Simulation summary

Ca2La4O2Sb3 (space group I4/mmm) was studied in r²SCAN+rVV10, where its average volume of calcium atoms by Bader partitioning equals 15.8 Å^3, its average volume of lanthanum atoms by Bader partitioning equals 23.3 Å^3, its average volume of antimony atoms by Bader partitioning equals 49.8 Å^3 and its average volume of oxygen atoms by Bader partitioning equals 14.7 Å^3.

Within r²SCAN, gallium vanadate (GaVO4) (space group P-1) is found to have a D_calc of 5.24 g/cm3 and a cohesive energy of the solid of 5.44 eV/atom.

Within r²SCAN+rVV10, NNbO2Sr (space group I4cm) (under uniaxial strain of -0.5% in the [110] direction) is found to have a theoretical minimum vertical band gap of 1.832 eV. Experiment gives unstrained NNbO2Sr (perovskite, I4/mcm) a band gap of 1.8 eV (powder, UV-vis diffuse reflectance spectroscopy).

Within r²SCAN+rVV10, Bi3GeLi3Mg5 (space group R3m) is found to have a number of electrons in occupied 4s states per Ge atom of 1.7, a germanium 4s band centre (filled states only, valence band top at zero) of -8.28 eV, a number of electrons in occupied 4p states per Ge atom of 4.6, a germanium 4p band centre (filled states only, valence band top at zero) of -1.96 eV, a number of electrons in occupied 6s states per Bi atom of 1.8 and a bismuth 6s band centre (filled states only, valence band top at zero) of -10.70 eV.

cubic Laves phase Co2Yb ((001) plane strained biaxially by +3%) was studied in r²SCAN, where its wavenumber of the lowest-lying optical phonon at the Brillouin zone centre (negative if imaginary) equals 113.5 cm^-1.

A tin vacancy (V_Sn) in CdCu2S2SnTe2 (space group Fmm2) was studied in r²SCAN+rVV10 with HSE06 band edges, where its (+/2+) defect level above the top of the valence band equals 0.12 eV, its (+/2+) defect level below the bottom of the conduction band equals 0.44 eV, its (0/+) defect level above the top of the valence band equals 0.17 eV and its (0/+) defect level below the bottom of the conduction band equals 0.39 eV.

half-Heusler BiRhTi was studied in r²SCAN + spin-orbit coupling (remark: The undoped crystal's own electrons and holes change the coefficient by 10 μV/K or more up to 10¹⁹ per cm³ at 900 K, and the second set's often at heavier doping and lower temperature too. Those values hang on the gap, and on giving electrons and holes the same relaxation time), where its intrinsic carrier concentration ni at T = 600 K equals 9.1e+16 per cm³ and its intrinsic carrier concentration ni at T = 900 K equals 3.5e+18 per cm³.

Within r²SCAN+rVV10, the orthorhombic inverse perovskite Sr3SiO(100)/SiO2(100) (I-42d) interface is found to have a shortest nearest-neighbor distance across the interface of 2.30 angstrom.